formula; symmetry; system; theory; result; observed
lutetium tritelluride; No. 63; -; r2SCAN+rVV10; "spectral width of the indefinite-permittivity range 2.01 eV; absorptive part ε_2 of the interband dielectric function averaged from 800 to 2500 nm 17"; -
Sc2SiS; -; thin film exposing the (11-20) face, about 7 Å thick ({110} on the underlying cubic axes), with In for the outermost Sc; PBEsol; work function Φ 4.15 eV; -
LiCu3TiS4 (lithium copper titanium sulfide); No. 215; -; HISS; calculated bandgap energy 2.97 eV; band gap 2.23 eV (powder, diffuse reflectance)
Ga4SnSb2Te; No. 82; temperature: 300; r2SCAN+rVV10; "highest principal lattice thermal conductivity (LTC) at 300 K from an r2SCAN phonon BTE calculation 13.20 W m⁻¹ K⁻¹; direction-averaged phonon thermal conductivity of the isotopically pure crystal at 300 K from the Boltzmann transport equation with r2SCAN 13.20 W m⁻¹ K⁻¹; τ_4ph⁻¹/τ_tot⁻¹ for heat-carrying modes (r2SCAN-BTE, T = 300 K) 12.2 %; MFP below which phonons contribute 50% of κ_lat at 300 K (r²SCAN, BTE) 165.4 nm; lattice thermal conductivity κ_a at 300 K from r2SCAN BTE calculations 13.20 W m⁻¹ K⁻¹; b-axis κ_l at T = 300 K obtained by solving the BTE with the r²SCAN functional 13.20 W m⁻¹ K⁻¹"; -
NiCoSe2 (nickel cobalt selenide); No. 115; -; r2SCAN+rVV10; "Fermi-level DOS projected onto Ni 3d orbitals (per eV per Ni atom) 0.56; Fermi-level DOS projected onto Co 3d orbitals (per eV per Co atom) 1.02; Fermi-level DOS projected onto Se 4p orbitals (per eV per Se atom) 0.31"; -
arsenic triselenide; No. 62; -; HSE06+D3; net magnetic moment μ 0.00 μB/atom; -
Sc5Ni4Ge6 (scandium nickel germanide); No. 71; -; r2SCAN; "closest Ni–Ge contact distance 2.35 Å; closest Sc–Ge contact distance 2.66 Å"; -
Mg-Cu compound Mg5Cu; -; thin film exposing the (10-10) face, about 9 Å thick ({11-20} on the underlying hexagonal axes), with Ag for the outermost Mg; PBEsol; electronic DOS in a window of about ±0.2 eV centered on the Fermi energy 0.367 states/eV per atom; -